Simulation summary

compound  space group  case  method  result  experiment
TiN(001) on Ta2O5(111) (B-type pentoxide structure)  -  -  r2SCAN+rVV10 with HSE06 band edges  Schottky barrier to the conduction band 0.773 eV  -
marcasite-type RuP2  -  for T = 300 K  r2SCAN  50% thermal conductivity accumulation frequency at 100 nm grain size 161 1/cm; 90% thermal conductivity accumulation frequency at 100 nm grain size 314 1/cm  -
GaAlO2  R-3m  -  r2SCAN  total magnetic moment per atom 0.00 μ_B/atom  -
Y2AuO4  I4/mmm  -  r2SCAN  reflectance at 450 nm 10 %; reflectance at 550 nm 5 %; reflectance at 633 nm 51 %; reflectance at 650 nm 55 %  -
TiV2  I4/mmm  (103) surface  r2SCAN  surface energy per unit area 2.18 J/m²  -
Ti4AgAl3  I4/mmm  -  LDA  mean atomic volume 15.4 Å³/atom  -
ErCu3O2(SeO3)2Cl francisite  -  -  r2SCAN  electron effective mass m* 3.70 m_0  -
wurtzite BeTe  P6_3mc  pressure: 1 GPa  HSE06  calculated band gap Eg 2.87 eV  BeTe (zinc blende, F-43m) at ambient pressure: band gap = 2.8 eV (300 K, indirect, optical reflection)
Sr2Zn3SnGe4  P-4m2  119Sn Mössbauer spectrum  r2SCAN  isomer shift (IS) at the Sn site relative to CaSnO3 or SnO2 2.31 mm/s; electric quadrupole splitting at the tin nucleus 1.19 mm/s; principal EFG component Vzz at the Sn site -14.3 ×10²¹ V/m²; asymmetry parameter of the electric field gradient at Sn 0.00  -
Y2MgAg2  P4/mbm  -  r2SCAN  bulk resistivity times mean free path along the axis where the product is largest 14.8 ×10⁻¹⁶ Ω m²  -
Heusler ScCu2In  -  +2% equibiaxial strain in (001)  LDA  mean atomic volume 15.5 Å³/atom  unstrained ScCu2In (Fm-3m): volume = 16.09 Å³/atom (diffraction)
AgZn2AlS4  I-42m  -  r2SCAN  E_f -0.93 eV atom⁻¹  -
CdZn3S4  P-43m  point defect Cd_Zn, optimal growth conditions for forming the defect  r2SCAN with HSE06 band edges  formation energy in the 0 charge state with the Fermi level at the valence band maximum 0.06 eV  -
CaAl2C2  Pnma  -  r2SCAN  E_f -0.27 eV atom⁻¹  -
TiSSe  P6_3mc  -  rVV10  lowest optical-branch frequency at the BZ center (negative for an imaginary mode) 24.06 1/cm  -
Ag2SnTe3  Cmc2_1  -  r2SCAN+rVV10  principal EFG component Vzz at the Ag site 3.55 ×10²¹ V/m²; asymmetry parameter of the electric field gradient at Ag 0.39; principal EFG component Vzz at the Sn site -10.1 ×10²¹ V/m²; asymmetry parameter of the electric field gradient at Sn 0.75  -